First-principles data

tetragonal CaC$_{2}$ by r2SCAN meta-GGA => V/N 16.0 A^3/atom; vs experiment: CaC2 (P-1): volume 16.32 Å³/atom (diffraction)
rhombohedral Sb by DFT (PBE) => V/N 31.8 A^3/atom; vs experiment: volume 29.99 Å³/atom (78 K, diffraction)
MoP in P-6m2 by PET-OMAD-S (machine-learned potential) => V/N 14.1 A^3/atom; vs experiment: volume 14.35 Å³/atom (diffraction)
InAlO3 in R3c by r2SCAN meta-GGA => V/N 10.2 A^3/atom
K$_{2}$ReI$_{6}$ in P2$_{1}$/c by r2SCAN+rVV10 => V/N 38.3 A^3/atom; vs experiment: K2ReI6 (Pc): volume 38.75 Å³/atom (295 K, diffraction)
CdAs in Pbca by r2SCAN+rVV10 => V/N 23.5 A^3/atom
BeSO$_{4}$ in I$\bar{4}$, (001)-plane biaxial strain: -2.4% by PET-MAD-S 1.6 (machine-learned potential) => V/N 11.3 A^3/atom; vs experiment: unstrained BeSO4 (I-4): volume 11.59 Å³/atom (diffraction)
antiperovskite Ti$_{3}$InC by DFT-LDA => V/N 14.4 A^3/atom
SrLaTiMoO$_{6}$ in P2$_{1}$ by r2SCAN meta-GGA => V/N 12.6 A^3/atom
MnIrP in Pnma by r2SCAN meta-GGA => V/N 13.7 A^3/atom
TaNb2VP4 in Cm by DFT (PBEsol) => V/N 14.9 A^3/atom
AgLaO$_{2}$ in R$\bar{3}$m by r2SCAN meta-GGA => V/N 19.4 A^3/atom